Simulation summary

| Compound | Symmetry | Theory | Bulk modulus B0 [GPa] | experiment |
|---|---|---|---|---|
| Sc₃Ru₂ | I4/mmm | r²SCAN | 103 | - |
| Bi₂Ge₃O₉ | P6₃/m | vdW-DF3-opt2 | 52 | - |
| CuAg₂ | I4/mmm | r²SCAN | 115 | - |
| Sr₂CuGe₃ | Fmmm | r²SCAN | 58 | - |
| CaCo₄Ge₆ | I-42m | r²SCAN | 135 | - |
| YbI2 | P-3m1 | r²SCAN+rVV10 | 15 | - |
| NaInSnO₄ | Pmc2₁ | r²SCAN+rVV10 | 129 | - |
| Sc₃Zr₃IrTe₂ | P-62m | r²SCAN | 98 | - |
| NaCrSi2O6 | C2/c | LAK | 137 | bulk modulus = 127.5 GPa (single crystal, single-crystal X-ray P-V data to 9.28 GPa) |
| Tl5BiS4 | C2/m | r²SCAN+rVV10 | 27 | - |
| Bi₄Fe₂O₉ | C2 | r²SCAN+rVV10 | 57 | - |
| Na3Au3As2 | R-3m | r²SCAN+rVV10 | 41 | - |
| Ta₂MoIr | Fm-3m | r²SCAN | 271 | - |
| Sc3Nb2Fe8Zn2 | I-4 | r²SCAN | 122 | - |
| Sr6HfO8 | Fm-3m | r²SCAN | 94 | - |
| AlInSe₃ | R3m | PET-OMAD-S+D3(BJ) (machine-learned potential) | 46 | - |
| L21 Co₂VAl | - | r²SCAN | 206 | - |
| CsAgS | P4/nmm | MACE-MPA-0 (machine-learned potential) | 20 | - |
| ErFe3(BO3)4 | R32 | r²SCAN+U | 184 | - |
| chalcopyrite zinc germanium diarsenide | - | r²SCAN+rVV10 | 73 | - |
| V₂WRe₄Al | I4/mmm | r²SCAN | 302 | - |
| Heusler Co₂MnGe | - | r²SCAN | 213 | - |
| Na₇Bi₃Nb₄O₂₁ | R3 | r²SCAN | 76 | - |
| sodium nitrite | Imm2 | MS2 | 29 | bulk modulus = 21.9 GPa (single crystal, diamond-anvil single-crystal XRD) |